r2SCAN gives tetragonal Ti2RhPd intermetallic (I4/mmm) a bandwidth of hyperbolic dispersion of 0.00 eV and an absorptive part ε_2 of the interband dielectric function averaged from 800 to 2500 nm of 41.

r2SCAN+SOC predicts that monoclinic rubidium sodium thallium chloride (Rb2NaTlCl6) (P21/c) has a valence-band spin splitting of 0.00 meV, an α (VB spin splitting) of 0.00 eV Å, a conduction-band spin splitting of 0.00 meV and a k-linear conduction-band spin-splitting coefficient of 0.00 eV Å.

PBEsol+DMFT at 600 K gives monoclinic hafnium vanadium oxide (HfV4O6) (C2) a smaller of the magnetic-ion shares of the valence and conduction band edge states in DMFT, taken as 0 when no gap exists or a wide band sets it of 60 %.

r2SCAN predicts that tetragonal La5Ag2Au intermetallic (I4/mcm) has an occupation n_5d per La atom of 2.3, a barycentre of the filled part of the La 5d band referenced to the Fermi energy of -1.33 eV, an occupation n_4f per La atom of 0.1, a barycentre of the filled part of the La 4f band referenced to the Fermi energy of -1.30 eV, an occupation n_4d per Ag atom of 9.7 and a barycentre of the filled part of the Ag 4d band referenced to the Fermi energy of -5.22 eV.

r2SCAN gives tetragonal Ti3Al5 intermetallic (P4/mmm) a N(E_F) of 0.61 per eV per atom.

r2SCAN predicts that tetragonal strontium indium oxide (Sr2In2O5) (P4/mmm) has a formation energy of -2.26 eV atom⁻¹.

r2SCAN gives Mg6Zn6In (Immm) an optical dielectric constant (real part, 633 nm) of -34 and an Im(ε) at 633 nm of 16.

r2SCAN gives orthorhombic zirconium platinum silicide (ZrPtSi) (Pnma) (remark: metallic, and in good metals electrons carry most of the heat) a bulk-to-shear modulus ratio of 1.81, a speed of longitudinal sound waves of 5.66 km s⁻¹, a transverse speed of sound of 3.19 km s⁻¹, a mean sound speed of 3.55 km s⁻¹, a Debye temperature (Θ_D) of 417 K and a minimum phonon thermal conductivity of 1.0 W m⁻¹ K⁻¹.

r2SCAN predicts that Cu3CrO6 (R-3) has a distance to the convex hull of 191 meV atom⁻¹, a cohesive energy of 4.21 eV atom⁻¹ and a calculated density of 5.86 g cm⁻³.

r2SCAN predicts that monoclinic MgAg3In intermetallic (P21/c) has a computed band gap E_g of 0.00 eV.

r2SCAN gives Sn4OF6 (P212121) an elastic constant C11 of 26.2 GPa, an elastic constant C12 of 10.7 GPa, an elastic constant C13 of 7.6 GPa, an elastic constant C22 of 21.3 GPa, an elastic constant C23 of 4.1 GPa and an elastic constant C33 of 27.6 GPa.

r2SCAN gives pentavanadium trisilicide/silicon(110), with Bi segregated at the interface a γ_int of 1.90 J m⁻².

r2SCAN+rVV10 predicts that C24H24CuN6O8S2 (P-1) has a modulus of rigidity (G) of 11.8 GPa, a modulus of elasticity of 31.0 GPa, a Poisson's ratio of 0.32, a calculated density of 1.86 g cm⁻³, a bulk modulus under hydrostatic loading of 21.4 GPa and an A_U of 7.2.

MACE-MPA-0 (machine-learned potential) gives rhombohedral ordered Ge0.3Si0.7 (R3m) (+1.5% isotropic strain within the (0001) plane) a lowest Γ-point phonon frequency excluding acoustic modes (imaginary reported as negative) of 61.51 1/cm.

r2SCAN predicts that the (110) surface of Ti2Rh6B (Fm-3m) (ending in 2 Rh over Ti2Rh2B) has a scalar surface stress ½ Tr f (positive if tensile) of 0.7 N/m.

r2SCAN gives Zn(H2PO2)2·H2O (P21/c) a distance to the convex hull of 39 meV atom⁻¹, a cohesive energy of 3.78 eV atom⁻¹ and a calculated density of 2.47 g cm⁻³.

revPBE+D3 predicts that zircon-type scandium orthophosphate (remark: without LO-TO splitting) has a maximum zone-center phonon frequency (no LO-TO splitting) of 1053 1/cm.

r2SCAN predicts that trigonal titanium tungsten nitride (Ti3WN6) (P-3) has a calculated density of 5.20 g cm⁻³, a cohesive energy of 6.31 eV atom⁻¹ and a density of states at the Fermi level of 0.28 per eV per atom.

PET-OMAD-S (machine-learned potential) gives CsZnP (P-6m2) an atomic volume of 27.3 A^3/atom.

r2SCAN gives triclinic Cu2RhTeO6 (P-1) a K_0 of 112 GPa.

r2SCAN gives triclinic rubidium copper telluride (RbCuTe3) (P-1) a modulus of rigidity (G) of 10 GPa and a modulus of elasticity of 25 GPa.

HSE06+SOC predicts that p-type transport in orthorhombic MgGe2Se3 (Immm) has a maximum power factor per unit relaxation time (PF/τ) for Seebeck magnitudes ≥ 100 μV/K at 300 K of 6.2 ×10¹⁰ W/(m K² s), a maximum power factor per unit relaxation time (PF/τ) for Seebeck magnitudes ≥ 100 μV/K at 600 K of 21 ×10¹⁰ W/(m K² s) and a maximum power factor per unit relaxation time (PF/τ) for Seebeck magnitudes ≥ 100 μV/K at 900 K of 72 ×10¹⁰ W/(m K² s).

WC gives cubic rhodium nickel phosphide (RhNiP) (F-43m) an atomic volume of 12.8 A^3/atom.

r2SCAN predicts that a 2D form of trigonal Ge2Sb2Se5 (P-3m1) (2-layer) has a computed E_g (direct) of 0.454 eV.

r2SCAN predicts that tetragonal tantalum vanadium oxide (TaVO5) (P4/n) (300 K) has a median phonon mean free path for heat conduction of 19 nm, a median v_g of heat-carrying phonons of 2.7 km s⁻¹ and a median lifetime of the phonons responsible for heat conduction of 7.2 ps.

r2SCAN+U gives monoclinic LaBiZnFeO6 (Pc) a net magnetic moment μ of 0.00 μ_B/atom.

PET-OMAD-S (machine-learned potential) predicts that monoclinic ordered LaZn0.25Cd0.5Hg0.25Si (C2) (under an applied pressure of 6 GPa) has an atomic volume of 21.9 A^3/atom.

Experiment gives PbCl2 (Pnma) a bulk modulus of 34 GPa (powder, high-pressure XRD equation of state). r2SCAN predicts that cotunnite (lead dichloride) (Pnma) has a K_0 of 28 GPa.

r2SCAN+rVV10, from the Fermi surface gives cubic indium fluoride (In5F12) (Im-3) a mean free-carrier plasma frequency ω_pl of 2.11 eV.

HSE06 gives orthorhombic Zr2Ni3 intermetallic (Cmce) an atomic volume of 15.1 A^3/atom.

HSE06 gives O on F's site in Zr(PO4)F (C2/c) (remark: further charges may be stable) a (0/-) charge transition level above the VBM of 0.67 eV and a (0/-) charge transition level below the CBM of 5.46 eV.

r2SCAN predicts that cubic ScCrZn4 intermetallic (F-43m) has an average Bader volume per Sc atom of 11.6 Å^3, an average Bader volume per Cr atom of 15.7 Å^3 and an average Bader volume per Zn atom of 16.1 Å^3.